monoclinic TlPb$_2$LaS$_4$ [P2/m, No. 10] was studied in HSE06, where its calculated bandgap energy equals 1.19 eV.
Within HSE06, orthorhombic AuAlS$_2$ [Cmme, No. 67] is found to have a calculated bandgap energy of 3.06 eV.
Within HSE06@PBE, rosiaite (PbSb$_2$O$_6$) (under uniaxial strain of +0.75% in the [1$\bar{1}$00] direction) is found to have a calculated bandgap energy of 3.03 eV. In experiments on PbSb2O6 (P-31m), the optical gap is 3.54 eV (taking the edge as indirect, at an unstated temperature, by diffuse reflectance, on a powder).
Within HSEsol, tetragonal MnNi$_2$SnN [P4/mmm, No. 123] is found to have a calculated bandgap energy of 0.00 eV.
trigonal BaAgScF$_6$ [P$\bar{3}$1c, No. 163] was studied in r2SCAN, where its calculated bandgap energy equals 3.70 eV.
A random alloy of Hf0.114Zr0.886S2 [P-3m1] was studied in HSE06, where its calculated bandgap energy equals 1.68 eV.
Within HSE06, C17H18O4 [Cc] is found to have a calculated bandgap energy of 3.38 eV.
tetragonal BaWO$_4$ (structure relaxed at the r²SCAN level) was studied in QSGW with the vertex, where its calculated bandgap energy equals 8.09 eV.
monoclinic Sr$_5$MgO$_6$ [C2/m, No. 12] (+2% biaxial strain parallel to (100)) was studied in HSE06, where its calculated bandgap energy equals 4.81 eV.
Within HSE06, NaLa2TaO6 [P21/c] is found to have a calculated bandgap energy of 5.75 eV.
Within HSE06, rhombohedral K$_4$CuBr$_5$ [R3m, No. 160] is found to have a calculated bandgap energy of 3.01 eV.
Within HSE06, monoclinic HgV$_2$Cl$_4$ [C2/m, No. 12] is found to have a calculated bandgap energy of 3.28 eV.
trigonal Bi$_2$In$_4$S$_9$ [P$\bar{3}$c1, No. 165] was studied in HSE06, where its calculated bandgap energy equals 1.95 eV.
monoclinic NaCaMnBr$_5$ [C2/c, No. 15] was studied in r2SCAN+U+rVV10, where its calculated bandgap energy equals 4.33 eV.
orthorhombic C$_{10}$H$_8$Br$_2$CdN$_2$ [Pban, No. 50] was studied in HSE06, where its calculated bandgap energy equals 3.33 eV.
Within vdW-DF2, rhombohedral Cr$_2$Ni$_2$C [R$\bar{3}$m, No. 166] is found to have a calculated bandgap energy of 0.00 eV.
LiNbCoAl [F-43m] was studied in HSE06, where its calculated bandgap energy equals 0.96 eV.
Within HSE06, cubic SrY$_2$S$_4$ [Fd$\bar{3}$m, No. 227] is found to have a calculated bandgap energy of 3.51 eV. When SrY2S4 (orthorhombic, Pnma) is measured, the band gap is 3.1 eV.
Na2Cr2TiSe6 [C2/m] was studied in HSE06, where its calculated bandgap energy equals 1.15 eV.
Within r2SCAN, KNpF6 [P-31c] is found to have a calculated bandgap energy of 1.36 eV.
Within r2SCAN, monoclinic HfSb$_2$ [C2/m, No. 12] is found to have a calculated bandgap energy of 0.00 eV.
A random alloy of V0.75Ga1.25O3 [C2/c] was studied in HSE06, where its calculated bandgap energy equals 2.79 eV.
delafossite CuInO2 [R-3m] (+1% uniaxial strain along [0001]) was studied in GW (G0W0@PBEsol), where its calculated bandgap energy equals 1.37 eV.
Within r2SCAN+rVV10, rhombohedral Bi$_2$Sn$_3$Te$_2$S$_4$ [R$\bar{3}$m, No. 166] is found to have a calculated bandgap energy of 0.09 eV.
Within RS-DDH, cubic BaSiCl$_6$ [Fm$\bar{3}$m, No. 225] is found to have a calculated bandgap energy of 6.40 eV.
Within HSE06, monoclinic BaSr$_2$MgBr$_8$ [P2/m, No. 10] is found to have a calculated bandgap energy of 5.11 eV.
tetragonal RbCaBrCl$_2$ [P4/mmm, No. 123] was studied in HSE06, where its calculated bandgap energy equals 5.94 eV.
Within r2SCAN, monoclinic Sr$_2$PtScO$_6$ [C2/m, No. 12] is found to have a calculated bandgap energy of 0.00 eV.
Within HSE06, orthorhombic ZrRuSi [Pnma, No. 62] is found to have a calculated bandgap energy of 0.00 eV. In experiments on ZrRuSi (Fe2P type, P-62m), the band gap is 0 eV (a metal, no gap).
trigonal Fe$_2$Co$_3$Ge [P$\bar{3}$m1, No. 164] was studied in WC, where its calculated bandgap energy equals 0.00 eV.
Within PBEsol, monoclinic Y$_4$ZnPdAu$_2$Al$_8$ [Cm, No. 8] (under uniaxial strain of +3% in the [001] direction) is found to have a calculated bandgap energy of 0.00 eV.
Within AM05, tetragonal TiIrNiGe [I$\bar{4}$m2, No. 119] is found to have a calculated bandgap energy of 0.00 eV.